{"compound": "Ga6PdLa", "space_group": "P4/mmm, tetragonal", "method": "DFT (r2SCAN)", "plasma frequency [eV]": 4.68, "rms Fermi velocity [×10⁵ m/s]": 7.37, "resistivity times mean free path [×10⁻¹⁶ Ω m²]": 17.7, "lowest plasma frequency [eV]": 3.44, "highest plasma frequency [eV]": 5.19, "resistivity times mean free path along best axis [×10⁻¹⁶ Ω m²]": 14.6}
{"compound": "RhPS", "space_group": "Pca21, orthorhombic", "method": "r2SCAN shifted to the HSE06 gap", "refractive index at long wavelengths": 3.71, "electronic permittivity": 13.8, "refractive index at 589 nm": 4.34, "birefringence at long wavelengths": 0.017, "birefringence at 589 nm": 0.068, "onset of direct absorption at 1 per μm [eV]": 2.52}
{"compound": "Ca10V3O24P3F2", "space_group": "P-6, hexagonal", "system": "(10-11) surface plane, O termination above half a layer of Ca, O, O and CaVO, from the bulk band edges", "method": "DFT (r2SCAN)", "surface ionization energy [eV]": 6.70}
{"compound": "ZnNi3Ca2Si4", "space_group": "P-4m2, tetragonal", "method": "DFT (r2SCAN)", "colour CIELAB (L*)": 76, "colour CIELAB (a*)": 1, "colour CIELAB (b*)": 9, "colour CIELAB (C*)": 9}
{"compound": "Cr4CoLiS8", "space_group": "F-43m, cubic", "method": "DFT (r2SCAN)", "volume [Å³ per atom]": 17.5}
{"compound": "Cu3AgPd2", "space_group": "P4/mmm, tetragonal", "method": "DFT (r2SCAN)", "lowest optical phonon at the zone centre (negative if imaginary) [cm⁻¹]": 100.9}
{"compound": "gadolinium orthoferrite", "space_group": "Pnma, orthorhombic", "method": "BEEF-vdW", "elastic constant C33 [GPa]": 252, "elastic constant C44 [GPa]": 75.3, "elastic constant C66 [GPa]": 97.0}
{"compound": "RuCdBa2O6", "space_group": "C2/m, monoclinic", "method": "DFT (r2SCAN)", "field gradient Vzz (Ru) [×10²¹ V/m²]": 0.37, "field gradient's asymmetry (Ru)": 0.52, "quadrupole coupling size (Ru) [MHz]": 4.11, "highest NQR line (Ru) [MHz]": 1.18}
{"compound": "HfTi4S8", "space_group": "R-3m", "method": "hybrid DFT (HSE06)", "computed band gap [eV]": 0.00}
{"compound": "FeSi-type ruthenium monosilicide", "space_group": "P213, cubic", "system": "platinum substituting for silicon, 1 of 16 replaced", "method": "DFT (r2SCAN)", "lattice constant a [Å]": 4.726, "mean distance from the doped site to its 13 nearest neighbours [Å]": 2.732, "change in volume per atom [%]": 1.107}
{"compound": "HgCr2S4", "space_group": "Fd-3m", "lab value": "optical gap = 1.4 eV (optical absorption edge)", "method": "DFT (r2SCAN)", "computed least direct gap [eV]": 0.50}
{"compound": "Sn5La8Te", "space_group": "I-4, tetragonal", "method": "DFT (r2SCAN)", "mean Bader charge (La) [e]": 1.33, "mean Bader charge (Sn) [e]": -1.85, "mean Bader charge (Te) [e]": -1.45}